Calculated properties

Q: What does r²SCAN give for tetragonal Ti$_2$RhAu in #139?
A: The computed band gap is 0.0 eV.

As measured, Na2SrGeS4 (R3c) has a band gap of 3.8 eV (powder, optical absorption edge).
Task: estimate the HSE06 result for rhombohedral Na$_2$SrGeS$_4$ in #161.
Answer: computed band gap 3.8 eV

Q: What does HSE06 give for Eu2TiO5 in Pnma?
A: The computed band gap is 3.4 eV.

Q: What does r²SCAN give for orthorhombic La$_3$TaS$_7$ in #63 (+3% equibiaxial strain in (001), other strain components zero)?
A: The computed band gap is 1.5 eV.